## Fe2AlB2 (space group Cmmm, no. 65)
LDA (VWN) results
net moment: 0.39 μB per atom
observed: saturation moment per atom 0.5 μB (orthorhombic AlFe2B2 type, powder, SQUID magnetometry)

## ScCoPt2 (space group P4/mmm, no. 123)
r²SCAN results
electrons per atom (filled shells, Sc 3d): 1.9
band centre from the Fermi level (filled shells, Sc 3d): -3.14 eV
electrons per atom (filled shells, Co 3d): 7.7
band centre from the Fermi level (filled shells, Co 3d): -2.22 eV
electrons per atom (filled shells, Pt 5d): 9.0
band centre from the Fermi level (filled shells, Pt 5d): -3.72 eV

## Sr6Cr9O2S22 (space group R-3, no. 148)
r²SCAN results
electrons per atom (filled shells, Cr 3d): 4.5
band centre from the Fermi level (filled shells, Cr 3d): -2.43 eV
electrons per atom (filled shells, O 2p): 4.9
band centre from the Fermi level (filled shells, O 2p): -4.54 eV
electrons per atom (filled shells, S 3p): 4.7
band centre from the Fermi level (filled shells, S 3p): -2.83 eV

## Ca2Zn6SiGe (space group Amm2)
DFT-LDA results
volume: 17.0 Å³ per atom

## HfSnSe3 (space group R3m, no. 160)
rev-vdW-DF2 results
energy of formation: -0.94 eV per atom

## MgFeRhPt (space group F-43m, no. 216)
r²SCAN results
states at Fermi level with spin-orbit coupling: 0.66 per eV per atom
cohesive energy with spin-orbit coupling: 4.66 eV/atom

## HfFeIr4Zn2 (space group P4/mmm, no. 123)
r2SCAN + spin-orbit coupling results
magnetic anisotropy constant: -4.69 MJ/m³
magnetic anisotropy energy: -3.4 meV per magnetic atom
spin magnetisation: 0.43 T

## Y2SnSe4 (space group C2/m)
HSE06 + spin-orbit coupling results
undoped Seebeck coefficient (best conducting, 600 K): -22 μV/K
undoped Seebeck coefficient (best conducting, 900 K): -58 μV/K
undoped Seebeck coefficient (second, 600 K): -245 μV/K
undoped Seebeck coefficient (second, 900 K): -147 μV/K
undoped Seebeck coefficient (third, 600 K): -131 μV/K
undoped Seebeck coefficient (third, 900 K): -139 μV/K